{"formula": "Sc2SbTe", "sg": "P63/mmc", "xc": "r²SCAN+rVV10, harmonic, at constant volume", "harmonic heat capacity CV at 298 K (r2SCAN) [J/(mol K)]": 94.8}
{"formula": "TaFeNi2", "sg": "I4/mmm", "xc": "PBEsol+DMFT", "coefficient of the T-linear term in the electronic heat capacity [mJ/(mol K²)]": 40.80}
{"formula": "HfCo6Ga6", "sg": "Immm", "xc": "r2SCAN meta-GGA", "distance to the convex hull [meV atom⁻¹]": 16, "crystal binding energy relative to isolated atoms [eV per atom]": 4.24, "total DOS at the Fermi energy [per eV per atom]": 0.25, "bare Sommerfeld coefficient [mJ/(mol K²)]": 7.5, "mass per unit volume [g/cm3]": 9.15, "energy of formation including the spin-orbit interaction [eV per atom]": -0.258}
{"formula": "CuClI", "sg": "P-1", "case": "uniaxial [100] strain of -0.75%", "xc": "PBEsol+DMFT", "coefficient of the T-linear term in the electronic heat capacity [mJ/(mol K²)]": 2.640}
{"formula": "Pt2GaSn", "sg": "Pnma", "xc": "r2SCAN meta-GGA", "distance to the convex hull [meV atom⁻¹]": 13, "crystal binding energy relative to isolated atoms [eV per atom]": 5.01, "total DOS at the Fermi energy [per eV per atom]": 0.35, "bare Sommerfeld coefficient [mJ/(mol K²)]": 3.32, "mass per unit volume [g/cm3]": 13.16, "energy of formation including the spin-orbit interaction [eV per atom]": -0.612}
{"formula": "Cu5Sn4 with Pt on 2 of 15 Cu sites", "xc": "r2SCAN meta-GGA", "relative formation volume ΔVf/V_elements [%]": -6.39, "enthalpy of formation [eV/atom]": -0.1303, "energy with respect to the most stable combination of other phases [eV/atom]": 0.0165}
{"formula": "Hf2TiN2", "sg": "Pnma", "xc": "r2SCAN meta-GGA", "distance to the convex hull [meV atom⁻¹]": 27, "crystal binding energy relative to isolated atoms [eV per atom]": 7.01, "total DOS at the Fermi energy [per eV per atom]": 0.35, "bare Sommerfeld coefficient [mJ/(mol K²)]": 4.10, "mass per unit volume [g/cm3]": 11.06, "energy of formation including the spin-orbit interaction [eV per atom]": -1.613}
{"formula": "GaPO4 (gallium phosphate)", "sg": "I-4", "xc": "DFT (PBEsol)", "lowest ω_opt(Γ) (< 0 if imaginary) [1/cm]": 127.4, "directionally averaged linear coefficient of thermal expansion (CTE) at 300 K [ppm/°C]": 7.162, "Grüneisen parameter at 300 K": 0.281, "molar heat capacity at constant pressure and 300 K [J/(mol K)]": 97.80, "entropy at 298.15 K [J/(mol K)]": 106.98, "expt.": "GaPO4 (P3121): standard entropy 105 J/(mol K) (298 K); GaPO4 (alpha-quartz type, P3121): heat capacity 92.4 J/(mol K) (single crystal, 298 K); GaPO4 (high cristobalite, cubic, F-43m): linear thermal expansion coefficient 7.17 10⁻⁶/K (above transition at 605 C, high-temperature XRD)"}
{"formula": "Ca4Zn", "sg": "P-421c", "xc": "r2SCAN meta-GGA", "distance to the convex hull [meV atom⁻¹]": 37, "crystal binding energy relative to isolated atoms [eV per atom]": 2.03, "total DOS at the Fermi energy [per eV per atom]": 0.77, "bare Sommerfeld coefficient [mJ/(mol K²)]": 9.10, "mass per unit volume [g/cm3]": 2.09}
{"formula": "KZnSb", "sg": "P4/nmm", "xc": "DFT (PBEsol)", "lowest ω_opt(Γ) (< 0 if imaginary) [1/cm]": 32.21, "directionally averaged linear coefficient of thermal expansion (CTE) at 300 K [ppm/°C]": 24.90, "CTE perpendicular to c at 300 K [ppm/°C]": 22.22, "linear expansion coefficient α∥c at 300 K [ppm/°C]": 30.26, "Grüneisen parameter at 300 K": 1.303, "molar heat capacity at constant pressure and 300 K [J/(mol K)]": 75.15}
{"formula": "Ba7PdAg4", "sg": "Cm", "xc": "r2SCAN meta-GGA", "distance to the convex hull [meV atom⁻¹]": 64, "crystal binding energy relative to isolated atoms [eV per atom]": 2.72, "total DOS at the Fermi energy [per eV per atom]": 0.70, "bare Sommerfeld coefficient [mJ/(mol K²)]": 19.9, "mass per unit volume [g/cm3]": 4.91}
{"formula": "epsilon-tantalum nitride (TaN)", "sg": "P-62m", "xc": "r2SCAN meta-GGA", "300 K volume [Å3/atom]": 11.44, "ρ(300 K) [g/cm3]": 14.15, "B_static [GPa]": 325, "inverse compressibility at 0 K [GPa]": 320, "inverse compressibility at 300 K [GPa]": 317, "Cp(300 K) [J/(mol K)]": 36.4, "expt.": "volume 11.34 Å³/atom (diffraction), density 14.3 g/cm³ (ε, hexagonal), bulk modulus 288 GPa (powder, synchrotron X-ray diffraction in a diamond anvil cell), heat capacity 41 J/(mol K) (ε, hexagonal)"}
{"formula": "MoCu5", "sg": "Cmmm", "xc": "PBEsol+DMFT", "coefficient of the T-linear term in the electronic heat capacity [mJ/(mol K²)]": 9.132}
{"formula": "YAg4Au", "sg": "F-43m", "xc": "r2SCAN meta-GGA", "distance to the convex hull [meV atom⁻¹]": 88, "crystal binding energy relative to isolated atoms [eV per atom]": 3.40, "total DOS at the Fermi energy [per eV per atom]": 0.52, "bare Sommerfeld coefficient [mJ/(mol K²)]": 7.32, "mass per unit volume [g/cm3]": 10.34, "energy of formation including the spin-orbit interaction [eV per atom]": -0.236}
{"formula": "Sr2CuO2Br", "sg": "R-3m", "xc": "DFT (PBEsol)", "lowest ω_opt(Γ) (< 0 if imaginary) [1/cm]": 56.36, "directionally averaged linear coefficient of thermal expansion (CTE) at 300 K [ppm/°C]": 11.39, "Grüneisen parameter at 300 K": 1.088, "molar heat capacity at constant pressure and 300 K [J/(mol K)]": 133.62, "entropy at 298.15 K [J/(mol K)]": 194.46}
{"formula": "PdAg4Au4", "sg": "I4/mmm", "xc": "r2SCAN meta-GGA", "distance to the convex hull [meV atom⁻¹]": 5, "crystal binding energy relative to isolated atoms [eV per atom]": 3.35, "total DOS at the Fermi energy [per eV per atom]": 0.24, "bare Sommerfeld coefficient [mJ/(mol K²)]": 5.13, "mass per unit volume [g/cm3]": 14.35, "energy of formation including the spin-orbit interaction [eV per atom]": -0.094}